Computed values

Sc<sub>4</sub>NbN<sub>5</sub> (No. 71)
functional: r²SCAN
E<sub>hull</sub>: 36 meV per atom
atomisation energy per atom: 6.67 eV atom⁻¹
DOS(E<sub>F</sub>): 0.19 per eV per atom
γ<sub>band</sub>: 4.4 mJ/(mol K²)
crystallographic density D<sub>x</sub>: 5.12 g/cm^3

Ca<sub>2</sub>YCu (No. 99)
functional: r²SCAN
E<sub>hull</sub>: 87 meV per atom
atomisation energy per atom: 3.08 eV atom⁻¹
DOS(E<sub>F</sub>): 0.66 per eV per atom
γ<sub>band</sub>: 6.16 mJ/(mol K²)
crystallographic density D<sub>x</sub>: 3.17 g/cm^3

Ba2LaFe2O7 (I4/mmm)
functional: r2SCAN+U
E<sub>hull</sub>: 10 meV per atom
DOS(E<sub>F</sub>): 0.07 per eV per atom
γ<sub>band</sub>: 2.0 mJ/(mol K²)
crystallographic density D<sub>x</sub>: 6.43 g/cm^3

YZrIn<sub>2</sub> (No. 65)
functional: r²SCAN
E<sub>hull</sub>: 64 meV per atom
atomisation energy per atom: 4.12 eV atom⁻¹
DOS(E<sub>F</sub>): 0.58 per eV per atom
γ<sub>band</sub>: 5.48 mJ/(mol K²)
crystallographic density D<sub>x</sub>: 7.10 g/cm^3

Fe<sub>3</sub>Rh<sub>4</sub>Ir (No. 51)
functional: r²SCAN
E<sub>hull</sub>: 78 meV per atom
atomisation energy per atom: 5.47 eV atom⁻¹
DOS(E<sub>F</sub>): 0.73 per eV per atom
γ<sub>band</sub>: 13.84 mJ/(mol K²)
crystallographic density D<sub>x</sub>: 11.99 g/cm^3
spin-orbit-corrected formation energy per atom: -0.109 eV atom⁻¹

Mg<sub>4</sub>CuGa (No. 97)
functional: r²SCAN
E<sub>hull</sub>: 24 meV per atom
atomisation energy per atom: 2.38 eV atom⁻¹
DOS(E<sub>F</sub>): 0.37 per eV per atom
γ<sub>band</sub>: 5.22 mJ/(mol K²)
crystallographic density D<sub>x</sub>: 3.38 g/cm^3

VNi<sub>3</sub>Ga<sub>2</sub> (No. 123)
functional: r²SCAN
E<sub>hull</sub>: 56 meV per atom
atomisation energy per atom: 4.34 eV atom⁻¹
DOS(E<sub>F</sub>): 0.58 per eV per atom
γ<sub>band</sub>: 8.22 mJ/(mol K²)
crystallographic density D<sub>x</sub>: 8.45 g/cm^3

Pd<sub>9</sub>Bi<sub>2</sub>Te (No. 123)
functional: r²SCAN
E<sub>hull</sub>: 65 meV per atom
atomisation energy per atom: 3.84 eV atom⁻¹
DOS(E<sub>F</sub>): 0.91 per eV per atom
γ<sub>band</sub>: 25.8 mJ/(mol K²)
crystallographic density D<sub>x</sub>: 12.14 g/cm^3
spin-orbit-corrected formation energy per atom: -0.152 eV atom⁻¹

Sr<sub>2</sub>Pd<sub>3</sub>CuAl<sub>4</sub> (No. 115)
functional: r²SCAN
E<sub>hull</sub>: 42 meV per atom
atomisation energy per atom: 4.05 eV atom⁻¹
DOS(E<sub>F</sub>): 0.51 per eV per atom
γ<sub>band</sub>: 12.1 mJ/(mol K²)
crystallographic density D<sub>x</sub>: 5.56 g/cm^3

Ti<sub>6</sub>PdAs<sub>2</sub> (No. 189)
functional: r²SCAN
E<sub>hull</sub>: 60 meV per atom
atomisation energy per atom: 4.93 eV atom⁻¹
DOS(E<sub>F</sub>): 0.81 per eV per atom
γ<sub>band</sub>: 17.19 mJ/(mol K²)
crystallographic density D<sub>x</sub>: 6.18 g/cm^3

Sc5Mg2Rh2Ga (P4/mbm)
functional: r²SCAN
E<sub>hull</sub>: 67 meV per atom
atomisation energy per atom: 4.27 eV atom⁻¹
DOS(E<sub>F</sub>): 0.83 per eV per atom
γ<sub>band</sub>: 19.6 mJ/(mol K²)
crystallographic density D<sub>x</sub>: 4.36 g/cm^3

SrPd2Sn2 (I4/mmm)
functional: r²SCAN
E<sub>hull</sub>: 26 meV per atom
atomisation energy per atom: 4.02 eV atom⁻¹
DOS(E<sub>F</sub>): 0.52 per eV per atom
γ<sub>band</sub>: 6.15 mJ/(mol K²)
crystallographic density D<sub>x</sub>: 7.48 g/cm^3
spin-orbit-corrected formation energy per atom: -0.717 eV atom⁻¹

ordered CrAs<sub>0.5</sub>P<sub>0.5</sub> (No. 59)
functional: r²SCAN
E<sub>hull</sub>: 0.0 meV per atom
atomisation energy per atom: 3.80 eV atom⁻¹
DOS(E<sub>F</sub>): 0.37 per eV per atom
γ<sub>band</sub>: 1.76 mJ/(mol K²)
crystallographic density D<sub>x</sub>: 5.59 g/cm^3

LaY<sub>3</sub>B<sub>24</sub> (No. 65)
functional: r²SCAN
E<sub>hull</sub>: 11 meV per atom
atomisation energy per atom: 6.39 eV atom⁻¹
DOS(E<sub>F</sub>): 0.10 per eV per atom
γ<sub>band</sub>: 7.0 mJ/(mol K²)
crystallographic density D<sub>x</sub>: 3.99 g/cm^3

Ca5In2 (Ibam)
functional: r²SCAN
E<sub>hull</sub>: 12 meV per atom
atomisation energy per atom: 2.59 eV atom⁻¹
DOS(E<sub>F</sub>): 0.28 per eV per atom
γ<sub>band</sub>: 4.55 mJ/(mol K²)
crystallographic density D<sub>x</sub>: 3.07 g/cm^3

Hf<sub>4</sub>AlGeC<sub>2</sub> (No. 187)
functional: r²SCAN
E<sub>hull</sub>: 55 meV per atom
atomisation energy per atom: 6.85 eV atom⁻¹
DOS(E<sub>F</sub>): 0.35 per eV per atom
γ<sub>band</sub>: 6.56 mJ/(mol K²)
crystallographic density D<sub>x</sub>: 10.75 g/cm^3
spin-orbit-corrected formation energy per atom: -0.831 eV atom⁻¹

RbEuSiS<sub>4</sub> (No. 19)
functional: r2SCAN+rVV10
E<sub>hull</sub>: 0.0 meV per atom
atomisation energy per atom: 4.42 eV atom⁻¹
DOS(E<sub>F</sub>): 0.20 per eV per atom
γ<sub>band</sub>: 3.29 mJ/(mol K²)
crystallographic density D<sub>x</sub>: 3.58 g/cm^3
experiment: RbEuSiS4 (orthorhombic): density = 3.628 g/cm³ (X-ray density)

ZnNi<sub>2</sub>SbO<sub>6</sub> (No. 146)
functional: r2SCAN+U
E<sub>hull</sub>: 63 meV per atom
DOS(E<sub>F</sub>): 0.03 per eV per atom
γ<sub>band</sub>: 0.7 mJ/(mol K²)
crystallographic density D<sub>x</sub>: 6.40 g/cm^3
spin-orbit-corrected formation energy per atom: -1.402 eV atom⁻¹

Nb<sub>2</sub>NiS<sub>5</sub> (No. 63)
functional: r2SCAN+rVV10
E<sub>hull</sub>: 43 meV per atom
atomisation energy per atom: 5.27 eV atom⁻¹
DOS(E<sub>F</sub>): 0.14 per eV per atom
γ<sub>band</sub>: 2.64 mJ/(mol K²)
crystallographic density D<sub>x</sub>: 4.27 g/cm^3

La2MnIr3As4 (P-4m2)
functional: r²SCAN
E<sub>hull</sub>: 85 meV per atom
atomisation energy per atom: 5.31 eV atom⁻¹
DOS(E<sub>F</sub>): 0.39 per eV per atom
γ<sub>band</sub>: 9.1 mJ/(mol K²)
crystallographic density D<sub>x</sub>: 10.54 g/cm^3
spin-orbit-corrected formation energy per atom: -0.905 eV atom⁻¹

Rb<sub>3</sub>Ag<sub>2</sub>PdBr<sub>9</sub> (No. 164)
functional: r2SCAN+rVV10
E<sub>hull</sub>: 8 meV per atom
atomisation energy per atom: 2.85 eV atom⁻¹
DOS(E<sub>F</sub>): 0.22 per eV per atom
γ<sub>band</sub>: 8.0 mJ/(mol K²)
crystallographic density D<sub>x</sub>: 4.85 g/cm^3

Sr<sub>2</sub>NiRh (No. 38)
functional: r²SCAN
E<sub>hull</sub>: 43 meV per atom
atomisation energy per atom: 3.57 eV atom⁻¹
DOS(E<sub>F</sub>): 0.43 per eV per atom
γ<sub>band</sub>: 4.08 mJ/(mol K²)
crystallographic density D<sub>x</sub>: 5.27 g/cm^3

Sc<sub>6</sub>PdP<sub>2</sub>Se<sub>3</sub> (No. 12)
functional: r²SCAN
E<sub>hull</sub>: 77 meV per atom
atomisation energy per atom: 5.17 eV atom⁻¹
DOS(E<sub>F</sub>): 0.51 per eV per atom
γ<sub>band</sub>: 14.4 mJ/(mol K²)
crystallographic density D<sub>x</sub>: 4.71 g/cm^3

Ba<sub>2</sub>AlGe<sub>2</sub> (No. 72)
functional: r²SCAN
E<sub>hull</sub>: 37 meV per atom
atomisation energy per atom: 3.68 eV atom⁻¹
DOS(E<sub>F</sub>): 0.52 per eV per atom
γ<sub>band</sub>: 6.15 mJ/(mol K²)
crystallographic density D<sub>x</sub>: 4.61 g/cm^3

Sc<sub>2</sub>Ir<sub>3</sub>Ge (No. 166)
functional: r²SCAN
E<sub>hull</sub>: 78 meV per atom
atomisation energy per atom: 6.43 eV atom⁻¹
DOS(E<sub>F</sub>): 0.61 per eV per atom
γ<sub>band</sub>: 8.64 mJ/(mol K²)
crystallographic density D<sub>x</sub>: 12.48 g/cm^3
spin-orbit-corrected formation energy per atom: -0.879 eV atom⁻¹

face-centered cubic praseodymium (Pr)
functional: r²SCAN
E<sub>hull</sub>: 11 meV per atom
DOS(E<sub>F</sub>): 1.38 per eV per atom
γ<sub>band</sub>: 3.25 mJ/(mol K²)
crystallographic density D<sub>x</sub>: 6.38 g/cm^3
experiment: density = 6.805 g/cm³ (β, fcc, calculated from cell dimensions); Pr (P63/mmc): Sommerfeld coefficient = 20 mJ/(mol K²)

Mn<sub>2</sub>Co<sub>2</sub>NiIrGa<sub>2</sub> (No. 115)
functional: r²SCAN
E<sub>hull</sub>: 9 meV per atom
atomisation energy per atom: 4.55 eV atom⁻¹
DOS(E<sub>F</sub>): 0.31 per eV per atom
γ<sub>band</sub>: 5.92 mJ/(mol K²)
crystallographic density D<sub>x</sub>: 10.39 g/cm^3
spin-orbit-corrected formation energy per atom: -0.376 eV atom⁻¹

Ti<sub>3</sub>MnGa<sub>2</sub>C<sub>2</sub> (No. 156)
functional: r²SCAN
E<sub>hull</sub>: 101 meV per atom
atomisation energy per atom: 5.43 eV atom⁻¹
DOS(E<sub>F</sub>): 0.56 per eV per atom
γ<sub>band</sub>: 10.64 mJ/(mol K²)
crystallographic density D<sub>x</sub>: 5.77 g/cm^3

RhTi<sub>3</sub>Se<sub>6</sub> (No. 148)
functional: r²SCAN
E<sub>hull</sub>: 11 meV per atom
atomisation energy per atom: 4.63 eV atom⁻¹
DOS(E<sub>F</sub>): 0.58 per eV per atom
γ<sub>band</sub>: 13.6 mJ/(mol K²)
crystallographic density D<sub>x</sub>: 6.03 g/cm^3

Sr<sub>2</sub>Pd<sub>4</sub>SnAs<sub>3</sub> (No. 115)
functional: r²SCAN
E<sub>hull</sub>: 64 meV per atom
atomisation energy per atom: 3.98 eV atom⁻¹
DOS(E<sub>F</sub>): 0.56 per eV per atom
γ<sub>band</sub>: 13.3 mJ/(mol K²)
crystallographic density D<sub>x</sub>: 7.58 g/cm^3
spin-orbit-corrected formation energy per atom: -0.794 eV atom⁻¹

Ba2GeSbSe5 (Cmc21)
functional: r2SCAN+rVV10
E<sub>hull</sub>: 36 meV per atom
atomisation energy per atom: 4.03 eV atom⁻¹
DOS(E<sub>F</sub>): 0.07 per eV per atom
γ<sub>band</sub>: 1.62 mJ/(mol K²)
crystallographic density D<sub>x</sub>: 5.41 g/cm^3
spin-orbit-corrected formation energy per atom: -1.266 eV atom⁻¹

LaRh<sub>3</sub>Si<sub>2</sub> (No. 191)
functional: r²SCAN
E<sub>hull</sub>: 44 meV per atom
atomisation energy per atom: 6.01 eV atom⁻¹
DOS(E<sub>F</sub>): 0.23 per eV per atom
γ<sub>band</sub>: 3.24 mJ/(mol K²)
crystallographic density D<sub>x</sub>: 8.40 g/cm^3
experiment: LaRh3Si2 (Imma): Sommerfeld coefficient = 3 mJ/(mol K²) (below about 7 K, from the heat capacity, on a polycrystal)